* rock-salt lanthanum mononitride in Fm-3m, No. 225: r2SCAN+rVV10 energy of formation -1.6 eV per atom [expt.: formation enthalpy = -72 kcal/mol (298 K)]
* KSb2Cl7 in P-1, No. 2: r2SCAN+rVV10 mean Bader charge (K) 0.89 e, mean Bader charge (Sb) 1.70 e, mean Bader charge (Cl) -0.61 e
* Fm-3m KF(100) on Fd-3m La2Zr2O7(110): r2SCAN+rVV10 work of separation 0.647 J/m², shortest distance across 2.20 Å, interface dipole -1.11 eV
* Fm-3m Ag(100) on Fm-3m MgS(100): r2SCAN+rVV10 (remark: this method failed a lab check: work of separation) work of separation 0.679 J/m²
* CrPd in Pnma, No. 62: DFT (r2SCAN) states at the Fermi level 0.97 per eV per atom
* Ti4O in Pm-3m: r2SCAN+rVV10 energy of formation -1.2 eV per atom
* CsCl-type ScPd, on the r2SCAN structure: RPA energy of formation -0.9 eV per atom [expt.: formation enthalpy = -178.6 kJ/mol, or -0.9255 eV/atom (powder, direct synthesis calorimetry)]
* Ag3SbSe2S2 in C2: r2SCAN+rVV10 highest phonon frequency 353 cm-1, highest longitudinal phonon frequency at gamma 353 cm-1, mean phonon frequency 138 cm-1, Debye temperature of the mean phonon frequency 265 K, widest phonon gap 78 cm-1, zero point energy 25.7 meV/atom
* Ca2Pt5Ge3 in Ibam: DFT (r2SCAN) electrons per atom (filled shells, Pt 5d) 9.1, band centre from the Fermi level (filled shells, Pt 5d) -3.74 eV, electrons per atom (filled shells, Ge 4s) 1.5, band centre from the Fermi level (filled shells, Ge 4s) -9.26 eV, electrons per atom (filled shells, Ge 4p) 3.0, band centre from the Fermi level (filled shells, Ge 4p) -4.14 eV
* ordered Ba0.5Sr0.5FeO3 in P4/mmm, No. 123: r2SCAN+U field gradient Vzz (Ba) 0.78 ×10²¹ V/m², field gradient's asymmetry (Ba) 0.00, quadrupole coupling size (Ba) 4.45 MHz, highest NQR line (Ba) 2.22 MHz, field gradient Vzz (Sr) -0.39 ×10²¹ V/m², field gradient's asymmetry (Sr) 0.00
* Cs2MnSiSe4 in Fddd, No. 70: r2SCAN+rVV10 quadrupole coupling size (Mn) 15.3 MHz, highest NQR line (Mn) 4.56 MHz, field gradient Vzz (Si) 0.188 ×10²¹ V/m², field gradient's asymmetry (Si) 0.35, field gradient Vzz (Se) 25.4 ×10²¹ V/m², field gradient's asymmetry (Se) 0.36
* Ag2Au3Sn in Cmmm, No. 65: DFT (r2SCAN) states at Fermi level with spin-orbit coupling 0.28 per eV per atom
* θ-triiron carbide: DFT (r2SCAN) largest atomic moment 2.45 μB, magnetisation 2.11 T, size of the spin polarisation at Fermi level 42 %, lead of parallel spins over the best other order 130 meV per magnetic atom [expt.: saturation magnetisation = 1.24 T (293 K)]
* PtCu4Si in C2/m: DFT (r2SCAN) shear modulus 44.3 GPa, Young's modulus 123 GPa, Poisson ratio 0.39, density 10.7 g/cm³, hydrostatic bulk modulus 183 GPa, universal anisotropy index 6.6
* ordered Ba1.5Ca0.5GeO3 in P-3m1, No. 164: DFT (r2SCAN) bulk modulus 74 GPa
* TlPuO2(CO3) in P6_3/mmc, No. 194: r2SCAN+U sizes of spin moments (with spin-orbit coupling, Pu) 2.35 μB